Crystal; Symmetry; expt.; Theory; Bulk modulus [GPa]
Sc3SeS2; Immm, orthorhombic; -; DFT (r2SCAN); 99
Zn2PtRh; Fm-3m, cubic; -; DFT (r2SCAN); 200
Pd; Fm-3m, cubic; bulk modulus = 181 GPa; revTPSS; 203
Au3Ca2Ba; Cmmm, orthorhombic; -; DFT (r2SCAN); 47
In2Zn2Au4Sr3; P-3m1, trigonal; -; DFT (r2SCAN); 50
C4H12Cl2FeO4; P21/c; -; r2SCAN+rVV10; 18
VTaCB; P-6m2; -; DFT (PBEsol); 218
Ni3P; Cmcm, orthorhombic; Ni3P (I-4): bulk modulus = 195 GPa (295 K, synchrotron XRD in a diamond anvil cell with neon); DFT (r2SCAN); 220